First-principles data

With r²SCAN, we obtain for hexagonal La3MnAl3Sn2 (P-62m, No. 189) a modulus of rigidity of 41.2 GPa, an E of 102 GPa, a ν of 0.23, a ρ of 5.81 g/cm^3, a B of 62.9 GPa and an elastic anisotropy (universal index) of 0.91.
With LDA, we obtain for ScPO4 (Cmmm) an atomic volume of 9 Å³ per atom. Experimentally, ScPO4 (I41/amd) has a volume of 10.50 Å³/atom (diffraction).
Calculations on electrons as charge carriers in orthorhombic HfSnS3 (Pnma, No. 62) with HSE06 + SOC yield a S at carrier concentration 1e+18 cm⁻³ and T = 600 K of -645 μV K⁻¹, a S at carrier concentration 1e+19 cm⁻³ and T = 600 K of -447 μV K⁻¹, a S at carrier concentration 1e+20 cm⁻³ and T = 600 K of -252 μV K⁻¹ and a S at carrier concentration 1e+21 cm⁻³ and T = 600 K of -73 μV K⁻¹.
Calculations on tetragonal Lu4FeCo3C4 (P-4m2, No. 115) (double counting: fixed, bands: r2scan, kelvin: 600) with r²SCAN+DMFT at 600 K with a fixed double counting yield a magnetic-ion contribution to the states at the poorer edge of the DMFT gap (0 if there is no gap or a wide band sets it) of 0.00 %.
With a learned potential, we obtain for glassy Si0.5La0.3Ta0.2O1.95 a mass density of 4.675 g/cm^3, a number density of 67.471 atoms/nm³ and an average coordination number of the cations of 5.296.
Calculations on TiRu5 (Amm2) with r²SCAN+D3(BJ)-ATM+SOC yield a calculated VBM–CBM gap of 0.0 eV.
Calculations on tetragonal Ni2Ir3Zn3 (P4/mmm, No. 123) with r²SCAN yield a ρ of 14.44 g/cm^3, an energy relative to competing phases of 23 meV per atom, an E_coh of 4.56 eV atom⁻¹ and a D(E_F) of 0.39 per eV per atom.
With r²SCAN with HSE06 band edges, we obtain for a Cl-on-O substitution in monoclinic Zn3Mo2O9 (P2_1/m, No. 11) (crystallographic site 2e at (0.58, 0.25, 0.16), synthesis conditions most favoring the defect) an E_f(q = +1, E_F = E_VBM) of -1.04 eV and an E_f(q = 0, E_F = E_VBM) of 2.07 eV.
With r²SCAN, we obtain for monoclinic LiSrRu2O8 (C2/m, No. 12) a Sr 4d partial density of states at the Fermi level per eV per Sr atom of 0.045, a Ru 4d partial density of states at the Fermi level per eV per Ru atom of 0.72 and an O 2p partial density of states at the Fermi level per eV per O atom of 0.28.
Calculations on YScNiPt (F-43m) with r²SCAN yield a Sc–Ni nearest-neighbor distance of 2.89 Å, an Y–Ni nearest-neighbor distance of 2.89 Å and an Y–Pt nearest-neighbor distance of 2.89 Å.
With r²SCAN, we obtain for tetragonal ScPt6Cu (P4/mmm, No. 123) a ρλ figure of merit along the worst transport axis of 8.27 ×10⁻¹⁶ Ω m².
Calculations on trigonal Cs3LiPu2Cl9 (P-3m1, No. 164) with r²SCAN+rVV10 yield a net spin moment of 0.7 μ_B/atom.
With r²SCAN+U, we obtain for monoclinic CaZrV2O7 (C2, No. 5) an effective electron mass in the b direction of 2.1 m_0, a conduction-band effective mass at 3° from the c axis of 2.3 m_0 and a CB effective mass m_e* at 3° from the a* direction of 2.9 m_0.
Calculations on orthorhombic FrGd2CuS4 (Cmcm, No. 63) with r²SCAN+rVV10 yield a mean combined spin moment of each Gd atom and the polarization it induces of 7 Bohr magnetons.
With GGA-PBEsol, we obtain for tetragonal CdGa2SnAs4 (I-42m, No. 121) a G_VRH of 31.07 GPa, a polycrystalline Young's modulus (Hill) of 79.89 GPa, a stiffness matrix element C11 of 89.75 GPa, a stiffness matrix element C12 of 48.21 GPa, a stiffness matrix element C13 of 48.26 GPa and a stiffness matrix element C33 of 90.70 GPa.
Calculations on S vacancy in 1T-PtS2 (P-3m1) (in the growth that favours it most) with r²SCAN+rVV10 with HSE06 band edges yield a formation energy with the Fermi level at midgap of 1.80 eV.
With r²SCAN+rVV10, we obtain for C11H11NO4 (P-1) a principal component of the electric field gradient at the nitrogen site of 2.77 ×10²¹ V/m², an electric field gradient asymmetry η at the nitrogen nucleus of 0.19, an absolute value of the nuclear quadrupole coupling constant of nitrogen of 1.37 MHz and a highest nuclear quadrupole resonance frequency of nitrogen of 1.09 MHz.
With r²SCAN+U, we obtain for NiV2O6 (P-1) a Ni 3d electron count per atom (filled states) of 8.1, a DOS-weighted average of E − E_VBM over occupied Ni 3d states of -2.58 eV, a V 3d electron count per atom (filled states) of 2.9, a DOS-weighted average of E − E_VBM over occupied V 3d states of -3.66 eV, an O 2p electron count per atom (filled states) of 4.8 and a DOS-weighted average of E − E_VBM over occupied O 2p states of -2.93 eV.
With r²SCAN, we obtain for cubic MgNi6ZnN2 (Fm-3m, No. 225) an unscreened Drude ħω_p of 3.52 eV, a lowest plasmon excitation energy of 13.11 eV, a quasi-static Q_LSPR (−ε_1/ε_2) at 633 nm of 0.03, a solar-weighted absorptance of an optically thick sample of 52 %, a visible transmittance T_vis at a film thickness of 10 nm of 45 % and a ⟨ε_2^inter⟩ (800–2500 nm) of 17.
With r²SCAN, we obtain for rhombohedral BaPdInSn (R3m, No. 160) a K_0 of 50 GPa.
Calculations on Ta5Ni4P4 (I4/m) with r²SCAN yield a density of states at the Fermi energy of 0.35 per eV per atom.
With r²SCAN, we obtain for Nb2Cr3B4 (P21/c) an average net Bader charge per Nb atom of 1.28 e, an average net Bader charge per Cr atom of 0.71 e and an average net Bader charge per B atom of -1.18 e.
Calculations on Mg4PdGa3 (Pmm2) with r²SCAN yield a ρ of 4.71 g/cm^3, an energy relative to competing phases of 30 meV per atom, an E_coh of 2.74 eV atom⁻¹ and a D(E_F) of 0.30 per eV per atom.
With r²SCAN with HSE06 band edges, we obtain for a Mg-on-Na substitution in triclinic K5Na3Mo4O16 (P1, No. 1) (position 1a, x/a = 0.7, y/b = 0.36, z/c = 0.08) (remark: further charges may be stable) a ZPL energy for hole capture by the 0 charge state of 4.12 eV, a structural relaxation energy after a defect of charge 0 captures a hole of 1.19 eV, a mean phonon energy E_ph for capture of a hole by the 0 charge state of 76 meV, a lower bound on the electron–phonon coupling strength (Huang–Rhys S) for hole capture at defect charge 0 of 15.8, a ΔE_b (classical, nonradiative hole capture, q = 0) of 1.80 eV and a PL peak position for radiative hole capture by the 0 charge state of 2.93 eV.